Simulation summary

r2SCAN+rVV10 run on MgAs2Te2Se2 [R-3m], temperature: 300 finished: lattice contribution to the thermal conductivity at 300 K, maximized over direction (Boltzmann equation, r2SCAN functional) = 2.02 W/mK, direction-averaged phonon thermal conductivity of the isotopically pure crystal at 300 K from the Boltzmann transport equation with r2SCAN = 1.61 W/mK, 4ph scattering rate Γ_4ph normalised by the total rate for heat-carrying modes at 300 K (BTE with r2SCAN force constants) = 8.2 %, thermal-conductivity-weighted median phonon mean free path at 300 K from r2SCAN BTE calculations = 19.1 nm
r2SCAN run on Ni2W(CN)8 [I4/mcm] finished: lattice contribution to the thermal conductivity at 300 K, maximized over direction (Boltzmann equation, r2SCAN functional) = 3.11 W/mK
r2SCAN run on Zr2N2Se [P63/mmc] finished: lattice contribution to the thermal conductivity at 300 K, maximized over direction (Boltzmann equation, r2SCAN functional) = 21.40 W/mK
r2SCAN run on ordered Cd0.2Zn0.8Se0.8S0.2 [I-4], temperature: 300 finished: lattice contribution to the thermal conductivity at 300 K, maximized over direction (Boltzmann equation, r2SCAN functional) = 7.85 W/mK, direction-averaged phonon thermal conductivity of the isotopically pure crystal at 300 K from the Boltzmann transport equation with r2SCAN = 7.75 W/mK, 4ph scattering rate Γ_4ph normalised by the total rate for heat-carrying modes at 300 K (BTE with r2SCAN force constants) = 11.6 %, thermal-conductivity-weighted median phonon mean free path at 300 K from r2SCAN BTE calculations = 203.8 nm, r2SCAN-BTE κl ∥ a at 300 K = 7.85 W/mK, κL along b at 300 K (r2SCAN, phonon BTE) = 7.85 W/mK
r2SCAN run on MgPtAu2O4 [C2/m], temperature: 300, grain: 20 finished: lattice contribution to the thermal conductivity at 300 K, maximized over direction (Boltzmann equation, r2SCAN functional) = 32.04 W/mK, direction-averaged phonon thermal conductivity of the isotopically pure crystal at 300 K from the Boltzmann transport equation with r2SCAN = 24.15 W/mK, 4ph scattering rate Γ_4ph normalised by the total rate for heat-carrying modes at 300 K (BTE with r2SCAN force constants) = 15.2 %, thermal-conductivity-weighted median phonon mean free path at 300 K from r2SCAN BTE calculations = 69.0 nm, r2SCAN-BTE κl ∥ a at 300 K = 27.42 W/mK, κL along b at 300 K (r2SCAN, phonon BTE) = 32.04 W/mK
r2SCAN run on Hg3BeSe4 [P-43m] finished: lattice contribution to the thermal conductivity at 300 K, maximized over direction (Boltzmann equation, r2SCAN functional) = 0.86 W/mK
r2SCAN run on scheelite-type SrMoO4 [I41/a] finished: lattice contribution to the thermal conductivity at 300 K, maximized over direction (Boltzmann equation, r2SCAN functional) = 3.88 W/mK
r2SCAN+rVV10 run on ordered W0.75Mo0.25Te2 [P63/mmc], temperature: 300 finished: lattice contribution to the thermal conductivity at 300 K, maximized over direction (Boltzmann equation, r2SCAN functional) = 20.90 W/mK, direction-averaged phonon thermal conductivity of the isotopically pure crystal at 300 K from the Boltzmann transport equation with r2SCAN = 15.13 W/mK, 4ph scattering rate Γ_4ph normalised by the total rate for heat-carrying modes at 300 K (BTE with r2SCAN force constants) = 4.0 %, thermal-conductivity-weighted median phonon mean free path at 300 K from r2SCAN BTE calculations = 151.4 nm, r2SCAN-BTE κl ∥ a at 300 K = 20.90 W/mK, κL along b at 300 K (r2SCAN, phonon BTE) = 20.90 W/mK
r2SCAN run on AgZnInTe3 [I-42d], temperature: 300 finished: lattice contribution to the thermal conductivity at 300 K, maximized over direction (Boltzmann equation, r2SCAN functional) = 2.35 W/mK, direction-averaged phonon thermal conductivity of the isotopically pure crystal at 300 K from the Boltzmann transport equation with r2SCAN = 2.21 W/mK, 4ph scattering rate Γ_4ph normalised by the total rate for heat-carrying modes at 300 K (BTE with r2SCAN force constants) = 20.9 %, thermal-conductivity-weighted median phonon mean free path at 300 K from r2SCAN BTE calculations = 120.0 nm, r2SCAN-BTE κl ∥ a at 300 K = 2.35 W/mK, κL along b at 300 K (r2SCAN, phonon BTE) = 2.35 W/mK
r2SCAN run on ordered Hg0.25Cd0.5Zn0.25Sb [I212121] finished: lattice contribution to the thermal conductivity at 300 K, maximized over direction (Boltzmann equation, r2SCAN functional) = 1.48 W/mK
r2SCAN run on SrLa2Te4 [I-42d] finished: lattice contribution to the thermal conductivity at 300 K, maximized over direction (Boltzmann equation, r2SCAN functional) = 1.05 W/mK
r2SCAN run on Al2SeO6 [Pnnm] finished: lattice contribution to the thermal conductivity at 300 K, maximized over direction (Boltzmann equation, r2SCAN functional) = 30.23 W/mK
r2SCAN run on Mg2Ge2AsP3 [C2] finished: lattice contribution to the thermal conductivity at 300 K, maximized over direction (Boltzmann equation, r2SCAN functional) = 18.80 W/mK
r2SCAN+rVV10 run on antifluorite Mg2Sn [Fm-3m], temperature: 300 finished: lattice contribution to the thermal conductivity at 300 K, maximized over direction (Boltzmann equation, r2SCAN functional) = 8.64 W/mK, direction-averaged phonon thermal conductivity of the isotopically pure crystal at 300 K from the Boltzmann transport equation with r2SCAN = 9.20 W/mK, 4ph scattering rate Γ_4ph normalised by the total rate for heat-carrying modes at 300 K (BTE with r2SCAN force constants) = 6.7 %, thermal-conductivity-weighted median phonon mean free path at 300 K from r2SCAN BTE calculations = 34.3 nm, r2SCAN-BTE κl ∥ a at 300 K = 8.64 W/mK, κL along b at 300 K (r2SCAN, phonon BTE) = 8.64 W/mK; vs measured: thermal conductivity 5.9 W/(m K) (300 K)
r2SCAN run on chalcopyrite BeGeN2, temperature: 300 finished: lattice contribution to the thermal conductivity at 300 K, maximized over direction (Boltzmann equation, r2SCAN functional) = 88.18 W/mK, direction-averaged phonon thermal conductivity of the isotopically pure crystal at 300 K from the Boltzmann transport equation with r2SCAN = 95.26 W/mK, 4ph scattering rate Γ_4ph normalised by the total rate for heat-carrying modes at 300 K (BTE with r2SCAN force constants) = 1.2 %, thermal-conductivity-weighted median phonon mean free path at 300 K from r2SCAN BTE calculations = 256.8 nm, r2SCAN-BTE κl ∥ a at 300 K = 74.18 W/mK, κL along b at 300 K (r2SCAN, phonon BTE) = 74.18 W/mK
r2SCAN run on Nb3Sb2Te5 [I-43m] finished: lattice contribution to the thermal conductivity at 300 K, maximized over direction (Boltzmann equation, r2SCAN functional) = 9.98 W/mK